DFT results

Compound  Space group  System  Theory  Remark  Result  observed
Mg1 Pd1 Sn2 Sr1  P4/nmm, tetragonal  -  r²SCAN  -  DOS at the Fermi level 0.39 per eV per atom  -
SrCoO3  P63/mmc  -  r2SCAN+U  -  valence band effective density of states N_v at 300 K 9.9e+19 cm⁻³; E(VB) − E(VB−1) in the spin channel of the valence-band maximum 0.26 eV; absolute energy difference between the majority- and minority-spin VBMs 0.33 eV  -
Ni1 O6 Pt3  Cmmm, orthorhombic  -  r2SCAN+U  -  elastic shear modulus 75.0 GPa; E 202 GPa; lateral contraction ratio ν 0.35; ρ 11 g/cm3; bulk modulus 222 GPa; universal elastic anisotropy index 1.3  -
Al1 Ga2 La2  P4/mbm, tetragonal  -  r²SCAN  -  calculated energy band gap 0.0 eV  -
Cs2AmBr6  P-3m1  -  r2SCAN+rVV10  -  E_hull 11 meV/atom; cohesive energy 3.23 eV atom⁻¹; ρ 5.05 g/cm3; heat of formation with spin-orbit effects included -1.812 eV atom⁻¹  -
Sb2O3  Pccn  holes  HSE06 + spin-orbit coupling  -  thermoelectric power (TEP) at 600 K with doping of 1e+18 per cubic centimetre 605 μV K⁻¹; thermoelectric power (TEP) at 600 K with doping of 1e+19 per cubic centimetre 408 μV K⁻¹; thermoelectric power (TEP) at 600 K with doping of 1e+20 per cubic centimetre 222 μV K⁻¹; thermoelectric power (TEP) at 600 K with doping of 1e+21 per cubic centimetre 95 μV K⁻¹  -
(10-11)-oriented Be2 Mg1 N2 surface  P-3m1, trigonal  13.6 Å film  r²SCAN  -  surface energy σ 1.2 J/m2  -
In1 Pd1 Pt2 Sn2 Y3  Amm2, orthorhombic  -  r²SCAN  -  interband part of Im ε(ω) at a photon energy of 3 eV 16; interband part of Im ε(ω) at a photon energy of 5 eV 7.9  -
As1 Bi1 P1 Sb1 Sc4  P2/m, monoclinic  -  MACE-MPA-0 (machine-learned potential)  -  lowest zone-center optical phonon frequency (negative if imaginary) 65.68 cm⁻¹  -
rubidium beryllium phosphate  Pna21, orthorhombic  -  r²SCAN  -  CBM effective mass 0.53 mₑ  -
Mo3 S7  Cmcm, orthorhombic  -  r2SCAN+rVV10  -  ρ 4.14 g/cm3; cohesive energy 4.62 eV atom⁻¹  -
Fe2Ni3Pd3  Pmmm  -  r²SCAN  -  elastic shear modulus 82.3 GPa; E 216 GPa; lateral contraction ratio ν 0.31; ρ 9.93 g/cm3; bulk modulus 194 GPa; universal elastic anisotropy index 0.61  -
ScZrRu2  P4/mmm  -  r²SCAN  -  phonon contribution to the basal-plane electrical resistivity at 300 K 3.611 micro-ohm cm; c-axis resistivity due to electron-phonon scattering at 300 K 4.039 micro-ohm cm; electron-phonon coupling constant λ 0.115; electron MFP at 300 K 34.16 nm  -
Cd1 Te3 Zn2  Imm2, orthorhombic  temperature: 900, bands: hse06, carriers: holes, doping: 19  r2SCAN's bands fitted to HSE06's (with spin-orbit coupling)  -  HSE06+SOC band gap of the bands used 1.69 eV  -
Ca2 N2 Sr1  P-3m1, trigonal  -  WC  -  calculated minimum direct band gap 1.797 eV  -
B1 lutetium monotelluride  -  -  r2SCAN+rVV10  -  DOS at the Fermi level 0.53 per eV per atom  -
skutterudite EuRu4Sb12  -  -  revPBE+D3  -  formation energy per atom -0.3 eV atom⁻¹  -
Au3 Cu1 Mn2  P4/mmm, tetragonal  -  WC  doubtful: it includes the strain energy of another functional's geometry  formation energy per atom 0.0 eV atom⁻¹  -
Cd4 Hg1 Se5  R3m, rhombohedral  p-type conduction  HSE06 + spin-orbit coupling  -  max. power factor/τ (Seebeck magnitude ≥ 100 μV/K, T = 300 K) 2.8 ×10¹⁰ W/(m K² s); max. power factor/τ (Seebeck magnitude ≥ 100 μV/K, T = 600 K) 9.0 ×10¹⁰ W/(m K² s)  -
HfNb3V2N6  P3m1  -  r2SCAN+SOC  -  electronic DOS in a window of about ±0.4 eV centered on the Fermi energy 0.306 states/eV per atom  -
Sb(0001) [R-3m]/GaP(110) [F-43m]  -  -  r2SCAN+rVV10  this method failed a lab check: work of separation  interfacial work of separation 0.42 J/m2  -
amorphous Al88Y6.4Ni5.6  -  -  r²SCAN  a learned potential made the glass  harmonic specific heat at 500 K 0.733 J/g·K; harmonic specific heat at 600 K 0.742 J/g·K  -
CaB6  Pm-3m  on the lattice of BaB6  WC  doubtful: the gap is so narrow that the bands may be crossed or inverted  calculated minimum direct band gap 0.049 eV  unstrained CaB6 (cubic hexaboride, Pm-3m): band gap = 1.15 eV (single crystal, ARPES combined with RIXS and x-ray absorption)
amorphous zinc tin germanium oxide (Sn/(Zn+Sn+Ge) = 0.16, Ge/(Zn+Sn+Ge) = 0.09)  -  -  r2SCAN+rVV10  a learned potential made the glass  harmonic specific heat at 500 K 0.538 J/g·K; harmonic specific heat at 600 K 0.553 J/g·K  -